Task: estimate the an estimate of Ce³⁺'s light (r²SCAN+U ΔSCF and a learned potential's force constants, scaled to measurement) result for monoclinic Li4Sr4Ga3AlN8 [Pm, #6].
Answer: estimated photon energy of 5d → 4f emission from trivalent cerium 2.02 eV

Task: estimate the HSE06 result for the mercury vacancy (V_Hg) in orthorhombic HgBeSe2 [Pna21, #33] (remark: further charges may be stable).
Answer: transition level ε(+2/0) measured from the VBM 0.41 eV, transition level ε(+2/0) measured down from the CBM 1.51 eV, transition level ε(0/-2) measured from the VBM 0.62 eV and transition level ε(0/-2) measured down from the CBM 1.30 eV

Task: estimate the r2SCAN result for Nb3AsSe3 [P63/m].
Answer: avg. Bader vol. (Nb) 14.3 Å^3, avg. Bader vol. (As) 21.3 Å^3 and avg. Bader vol. (Se) 27.1 Å^3

Q: What does r2SCAN give for CrCoIrAl [F-43m]?
A: The n(Al 3p) per atom summed over filled states is 2.4 and the occupied Al 3p band centre relative to E_F is -4.01 eV.

Task: estimate the r²SCAN+rVV10 with HSE06 band edges result for the cubic InP(100)/orthorhombic CuSbS2(001) interface.
Answer: valence band lineup (film measured from the substrate) 0.226 eV and conduction band lineup (film measured from the substrate) -0.0317 eV

Q: What does r²SCAN+rVV10 give for an Os(0001) coating on monoclinic tungsten trioxide-structured WO3(001)?
A: The interlayer distance at the interface is 1.99 Å.

Q: What does r²SCAN+rVV10 with HSE06 band edges give for the trigonal Nd2O2Se(01-11)/orthorhombic SrZrO3(001) interface (remark: 4f levels left out)?
A: The valence band lineup (film measured from the substrate) is 1.72 eV and the conduction band lineup (film measured from the substrate) is -0.60 eV.

Q: What does r²SCAN+D4 give for InSbS3 [C2/m] (remark: doubtful: it includes the strain energy of another functional's geometry)?
A: The formation energy from the elements is -0.51 eV per atom.

Task: estimate the HSEsol result for tetragonal Na2CuNbS4 [I-42m, #121].
Answer: theoretical band-gap energy 1.83 eV

Q: What does r²SCAN+rVV10 give for triclinic C14H16N8O4Pt [P-1, #2]?
A: The n(Pt 5d) per atom summed over filled states is 7.9, the centroid of the occupied Pt 5d PDOS (E_VBM = 0) is -3.90 eV, the n(C 2p) per atom summed over filled states is 2.7, the centroid of the occupied C 2p PDOS (E_VBM = 0) is -5.11 eV, the n(O 2p) per atom summed over filled states is 4.7 and the centroid of the occupied O 2p PDOS (E_VBM = 0) is -3.43 eV.

Task: estimate the r²SCAN+rVV10 result for tetragonal SrAl2Te4 [I422, #97] (temperature: 300 K).
Answer: phonon thermal conductivity in the a direction inside one 100 nm grain 0.82 W/(m·K), lattice contribution to the thermal conductivity along b within one grain of size 100 nm 0.82 W/(m·K) and intragrain lattice thermal conductivity along c for a grain size of 100 nm 2.4 W/(m·K)

Q: What does r2SCAN give for monoclinic La2CoRu [P21/m, #11]?
A: The Drude plasma frequency is 1.81 eV, the RMS Fermi velocity is 2.11 ×10⁵ m/s, the ρ·λ is 36.3 ×10⁻¹⁶ Ω m², the lowest plasma frequency ω_p is 1.27 eV, the ω_p,max is 2.22 eV and the resistivity–mean free path product along the best axis is 25.1 ×10⁻¹⁶ Ω m².

Task: estimate the MACE-MPA-0 (machine-learned potential) result for Sc2NiAl8 [P4/mmm].
Answer: formation energy from the elements -0.47 eV per atom

Task: estimate the LDA result for IrNiZn6 [Pmm2].
Answer: electronic DOS in a window of about ±0.2 eV centered on the Fermi energy 0.338 states/eV per atom

Task: estimate the r2SCAN result for Ta2Nb5Ir [I4/mmm].
Answer: unscreened free-carrier plasma energy ħω_p 6.08 eV, minimum unscreened plasma energy over polarizations 4.98 eV, first (lowest) plasmon energy 13.93 eV, −Re(ε)/Im(ε) at a wavelength of 633 nm 0.24, solar absorptance at zero transmittance 33 % and fraction of daylight transmitted by a 10-nm-thick film 16 %

Q: What does PBEsol give for orthorhombic Mg4Sc4ZnNi [Cmmm, #65]?
A: The electronic DOS in a window of about ±0.2 eV centered on the Fermi energy is 0.811 states/eV per atom, the G_VRH is 27.66 GPa, the aggregate Young's modulus Y (VRH) is 71.20 GPa, the Poisson's ratio (Hill) is 0.287, the aggregate compressional wave velocity V_P is 5.312 km s⁻¹ and the shear sound speed (polycrystalline) is 2.904 km s⁻¹.

Q: What does HSE06+SOC give for Cu2SiSe3 [Cmc21]?
A: The equilibrium electron-hole pair density of the undoped crystal at 900 K is 3.5e+15 cm⁻³.

Q: What does r²SCAN+U give for triclinic Ca2CrNb2O8 [P-1, #2]?
A: The max. atomic-sphere spin moment m_s is 3.03 μ_B.

Q: What does r2SCAN give for tetragonal CaCu2GeSi [I4mm, #107]?
A: The electric field gradient V_zz at Si is 1.89 ×10²¹ V/m² and the asymmetry parameter η of the Si EFG tensor is 0.00.

Q: What does HSE06 give for the (001) surface of In4As3P [Pmm2] (ending in In over AsP, from the bulk band edges)?
A: The surface electron affinity is 3.98 eV.

Q: What does HSE06 give for trigonal AcCrMoO6 [P312, #149]?
A: The theoretical band-gap energy is 2.56 eV.

Task: estimate the r2SCAN result for orthorhombic MgPdGa [Pnma, #62].
Answer: volume-normalized absorption cross section of a small nanosphere in water (400–700 nm) 23 μm²/μm³ and volume-normalized absorption cross section of a small nanosphere in water (700–1350 nm) 3.8 μm²/μm³

Q: What does r²SCAN+rVV10 give for the (10-11) rhombohedral RbYbS2 surface [R-3m, #166] (terminated by a half-occupied layer of S over a half-occupied layer of Yb, a half-occupied layer of S and Rb)?
A: The outward relaxation of surface S atoms relative to the slab center is -0.04 Å.

Task: estimate the r2SCAN result for Zr2InN MAX phase.
Answer: real part of the dielectric function at 633 nm 5.3 and imaginary dielectric function ε_2(633 nm) 23